Simulation summary

Cu3Au-type VPt3 / DFT-PBEsol / cell parameter a: 3.870 Å; vs lab value: a = 3.879 Å (diffraction)
Sn2CuO2Cl2 (C2/m) / r2SCAN+rVV10 / crystallographic density Dx: 5.123 g/cm³ / average nearest-neighbour interatomic distance: 2.179 Å / cell parameter a: 11.39 Å / b-axis lattice constant: 3.584 Å / lattice constant c: 7.693 Å / lattice parameter β (conventional cell): 123.5 °
Ba5Al6 (No. 187) / PET-OMat-S (machine-learned potential) / VRH shear modulus G: 13.81 GPa / Young's modulus (Voigt–Reuss–Hill average): 35.20 GPa / C11: 45.74 GPa / C12: 8.31 GPa / C13: 18.62 GPa / C33: 56.39 GPa
Ti2Pd2Zn3 (No. 12) / DFT-r2SCAN / mean imaginary dielectric constant ε₂ due to interband transitions at wavelengths of 800 to 2500 nm: 38
GaUI6 (No. 12) / r2SCAN+rVV10 / E_above_hull: 132 meV per atom / energy of cohesion: 2.99 eV per atom / crystallographic density Dx: 5.41 g/cm³ / formation energy with SOC: -0.771 eV per atom
Pt4ZnSi3 (No. 6) / DFT-r2SCAN / small-sphere absorption in water over the 400–700 nm range: 10 μm²/μm³ / small-sphere absorption in water over the 700–1350 nm range: 5.2 μm²/μm³
C10H8CoN8O2 (P-1) / r2SCAN+rVV10 shifted to the HSE06 gap / direct absorption onset at α = 1 μm⁻¹: 3.15 eV / theoretical energy difference ΔE (absorption onset minus band gap): 0.21 eV / direct absorption onset at α = 10 μm⁻¹: 3.60 eV / direct absorption coefficient at 589 nm: 0.00 per μm / theoretical maximum power conversion efficiency of a 0.5 μm thick solar cell from direct absorption: 3.2 %
Ti4CN3 (No. 166) / anisotropic Eliashberg theory in r2SCAN / anisotropic Eliashberg Tc (r2SCAN, with any spin-orbit correction): 6.4 K
Co4Pt5Ni4 (No. 87) / PET-OMat-S (machine-learned potential) / formation energy from the elements: -0.06 eV per atom
Y3RuPt2 (Cmmm) / DFT-r2SCAN / N(EF): 0.49 per eV per atom
Al2Ga4SbPAs4 (No. 8) / MACE-MPA-0 (machine-learned potential) / VRH shear modulus G: 32.94 GPa / Young's modulus (Voigt–Reuss–Hill average): 84.89 GPa / νH: 0.289 / empirical-model Hv: 4.973 GPa / longitudinal wave velocity of the polycrystalline aggregate: 4.947 km/s / isotropic aggregate VS: 2.696 km/s
Y2Pd3ZnGe4 (No. 115) / DFT-r2SCAN / N(EF): 0.29 per eV per atom
MoPt2 (No. 71), [010] axis strained uniaxially by -3% / DFT-PBEsol / lowest optical-branch frequency at the BZ center (negative for an imaginary mode): 118.0 cm-1
Al2GeO5 (Pnnm) / DFT-r2SCAN / energy separation ΔE to the next valence band: 0.10 eV
Ba2CaAl2Sb4 (No. 12) / r2SCAN+rVV10 / elastic stiffness constant C46: 1.9 GPa
Sr2UO5 (No. 14) / r2SCAN shifted to the HSE06 gap / refractive index n (λ → ∞): 1.91 / optical dielectric constant: 3.66 / index of refraction at 589 nm: 1.95 / static electronic birefringence: 0.091 / optical birefringence at 589 nm: 0.093 / νd: 33